At the GGA-PBEsol level, NaAu in Fd-3m shows a cell volume per atom of 19.3 Å3/atom. At the optB86b-vdW level, Ti2CuAg in Pmma shows a ρ of 7.08 g/cm^3, an energy relative to competing phases of 63 meV per atom and a density of states at the Fermi level of 0.42 per eV per atom. At the r²SCAN+rVV10 level, Rb2CuCl4·2H2O in P4_2/mnm (remark: the magnetic order is undecided) shows a largest local moment of 0.67 μ_B and a μ_0M_s of 0.05 T. At the r²SCAN level, Sr2NiH5 in Pmn2_1 shows a largest local moment of 0.65 μ_B, a μ_0M_s of 0.00 T and an energy change from FM to the most stable non-FM ordering of -25.5 meV per magnetic atom. According to r²SCAN+rVV10, MgGaAlSe4 in I-4 has a calculated smallest direct gap of 2.82 eV. At the r²SCAN+U fit to orders level, NiTeO4 in P2_1/c (transition: Néel) shows a Curie-Weiss temperature from energy mapping of -61 K, a width of the magnon spectrum from mapping the energies of magnetic orders onto a spin model of 18 meV and a magnon velocity from energy mapping of 7.9 km s⁻¹. According to GGA-PBE, ZrMoN2 in P-3m1 (-2% strain applied along the [0001] axis) has a calculated band gap of 0.00 eV. According to r²SCAN, NaMo6Se2S6 in R-3 has an rms Fermi velocity of 1.74 10⁵ m/s and an anisotropy ratio of the plasma frequency (max/min) of 1.02. According to r²SCAN+rVV10, NaGeP in R3m has a formation energy per atom of -0.34 eV per atom. At the vdW-DF-cx level, hexagonal VB2 shows a cell volume per atom of 7.8 Å3/atom. Experiment gives it a volume of 7.93 Å³/atom (295 K, diffraction). At the GGA-PBEsol level, Sc4SbP3 in Pm-3m shows a formation energy per atom of -1.31 eV per atom. At the r²SCAN level, CaMgIr4B4 in F222 shows a cell volume per atom of 14.2 Å3/atom. At the rev-vdW-DF2 level, Hg3Te2I2 in C2 shows a ρ of 7.16 g/cm^3 and an energy relative to competing phases of 18 meV per atom. In the lab, Hg3Te2I2 (monoclinic, C2/c) shows a density of 7.508 g/cm³ (calculated from X-ray cell). According to r²SCAN+rVV10, Rb2PbF6 in P-3m1 has a formation energy per atom of -2.68 eV per atom. According to GGA-PBEsol, SiGe in P-3m1 (+3% biaxial (0001) strain at constant perpendicular cell length) has a strain energy of 22.83 meV per atom and an average of the two in-plane principal stresses (tension taken as positive) of 5.446 GPa. At the r²SCAN, for the best-conducting or the mean polarisation level, Sc2Zr2Pt3Cu in Pn-3m (remark: above a zero of ε1 at 2.61 eV that is too damped to count) shows a lowest plasmon resonance energy (max-conductivity or avg. polarization) of 13.18 eV. At the LDA level, NbBi in I41md (-1.6% biaxial strain in the (001) plane) shows a lowest zone-center optical phonon frequency (negative if imaginary) of 86.14 1/cm. According to PBEsol+DMFT at 600 K, paramagnetic, MgMnVTe3 in P-6c2 (double counting: following, kelvin: 600) has a paramagnetic DMFT band gap of 0.6 eV, a max. long-lived local moment m_z (DMFT, PM phase) of 4.8 μ_B and a maximum DMFT instantaneous local moment √⟨m_z²⟩ of 4.79 μ_B. At the r²SCAN level, Ca3Cu8Sn4 in P6_3mc shows a formation energy per atom of -0.31 eV per atom. At the r²SCAN+rVV10 level, AcTaO4 in I4_1/a shows a calculated band gap of 5.57 eV. According to GGA-PBE, YbPt in P6_3/mmc has a magnetic moment of 0.00 Bohr magnetons per atom. According to r²SCAN+rVV10, K2AgPdCl6 in Fm-3m has a formation energy per atom of -1.37 eV per atom. According to r²SCAN, U2TaN3 in P6_3/mmc has a cell volume per atom of 13.1 Å3/atom. According to r²SCAN, 4H-SiC grown at T = 2200 °C with anion share 1 and doped with Al to 10^20.1 cm^-3 has a log₁₀(p/cm⁻³) of 19.57, an acceptor ionisation energy of 0.160 eV and a thermodynamic supersaturation of -0.588 eV. According to HSE06+D3, InOI in Pmmn has a calculated band gap of 2.21 eV. According to PET-OMat-S (machine-learned potential), Li2CN2 in I4/mmm (9 GPa) has a cell volume per atom of 10.3 Å3/atom. Experiment gives Li2CN2 (I4/mmm) at ambient pressure a volume of 11.78 Å³/atom (diffraction). According to GGA-PBEsol, YTlTe2 in R-3m has a lowest zone-center optical phonon frequency (negative if imaginary) of 46.87 1/cm, an average κ_L at 300 K of 1.269 W m⁻¹ K⁻¹, a κ_ph(300 K) perpendicular to the c axis of 1.282 W m⁻¹ K⁻¹, a κ_L along the c axis at 300 K of 1.244 W m⁻¹ K⁻¹ and an average lattice thermal conductivity of the isotopically pure crystal at 300 K of 1.271 W m⁻¹ K⁻¹. At the HSEsol level, half-Heusler ZrCoSb in F-43m shows a calculated band gap of 1.62 eV. At the HSE level, VSbO4 in C2/c shows a calculated smallest direct gap of 3.23 eV. At the PBE force theorem, Monte Carlo level, Fe2Co4AlSi in P4/mmm (transition: Curie) shows a magnetic ordering temperature T_C (force theorem) of 1167 K. According to LDA, WMo3S8 in Pm (remark: doubtful: it includes the strain energy of another functional's geometry) has a formation energy per atom of -0.89 eV per atom. At the GGA-PBEsol level, HfWNbC3 in P3m1 shows a lowest zone-center optical phonon frequency (negative if imaginary) of 101.7 1/cm.